Computed values

Formula & Space group & System & experimental value & Method & Remark & Result \\
\hline
triclinic Er$_{4}$(Te$_{4}$O$_{10}$)(SO$_{4}$)$_{4}$ & No. 2 & - & - & DFT-r2SCAN & - & elastic constant (C24) -1.8 GPa; elastic constant (C25) -3.9 GPa; elastic constant (C26) 14.9 GPa; elastic constant (C34) -8.1 GPa; elastic constant (C35) -4.2 GPa; elastic constant (C36) 9.2 GPa \\
orthorhombic PtInGa$_{2}$ & No. 63 & - & - & DFT-r2SCAN & - & electrons per atom (filled shells, Ga 4s) 1.1; band centre from the Fermi level (filled shells, Ga 4s) -6.47 eV; electrons per atom (filled shells, Ga 4p) 2.1; band centre from the Fermi level (filled shells, Ga 4p) -4.03 eV \\
RaGaH5 & P21 & - & - & DFT-HSE06 & - & theoretical least direct gap 4.75 eV; theoretical band gap with spin-orbit coupling 4.41 eV; theoretical least direct gap with spin-orbit coupling 4.73 eV \\
orthorhombic Sr$_{2}$Cu$_{3}$Ge$_{5}$ & No. 72 & - & - & DFT-r2SCAN & - & width of hyperbolic range 0.00 eV; mean interband ε2 from 800 to 2500 nm 33 \\
ZnC4N6 & Pnma & electrons & - & r2SCAN + spin-orbit coupling & - & highest power factor over relaxation time (300 K) 12 ×10¹⁰ W/(m K² s); highest power factor over relaxation time (600 K) 23 ×10¹⁰ W/(m K² s); highest power factor over relaxation time (900 K) 28 ×10¹⁰ W/(m K² s) \\
monoclinic Ba$_{12}$Sb$_{5}$P$_{2}$ & No. 12 & - & - & r2SCAN+rVV10 & - & net spin moment (with spin-orbit coupling) 2.77 μB per formula unit \\
zircon-type YbVO$_{4}$ & - & - & a = 7.04, c = 6.23 Å (diffraction) & PBE+D3 & - & lattice constant a 7.083 Å; lattice constant c 6.257 Å \\
Ta2Ni3S8 & Pbam & interstitial H, in the growth that favours it most & - & r2SCAN with HSE06 band edges & further charges may be stable & formation energy with Fermi level in mid gap 0.81 eV \\
In14AlSb3As12 & P1 & - & - & the study of doping limits (r2SCAN, against HSE06's band edges) & - & p-type doping limit above the valence-band top -0.38 eV; n-type doping limit below the conduction-band bottom -1.06 eV \\
triclinic Sr$_{2}$P$_{4}$O$_{12}$·6H$_{2}$O & No. 2 & conduction-band electrons & - & HSE06 + spin-orbit coupling & - & Seebeck coefficient at 600 K (doping 1e+18 per cm³) -496 μV/K; Seebeck coefficient at 600 K (doping 1e+19 per cm³) -301 μV/K; Seebeck coefficient at 600 K (doping 1e+20 per cm³) -126 μV/K \\
tetragonal CuGa$_{3}$P$_{2}$S$_{2}$ & No. 115 & - & - & PET-OMat-S (machine-learned potential) & - & lowest optical phonon at the zone centre (negative if imaginary) 74.13 cm⁻¹; mean lattice thermal conductivity at 300 K 13.05 W/(m K); lattice thermal conductivity across the c axis at 300 K 14.66 W/(m K); lattice thermal conductivity along the c axis at 300 K 9.819 W/(m K); mean lattice thermal conductivity at 300 K with a single isotope of each element 13.24 W/(m K) \\
Y4IrTe2Se & P2/m & - & - & r2SCAN+rVV10 & - & mean Bader charge (Y) 1.73 e; mean Bader charge (Ir) -2.57 e; mean Bader charge (Te) -1.40 e; mean Bader charge (Se) -1.53 e \\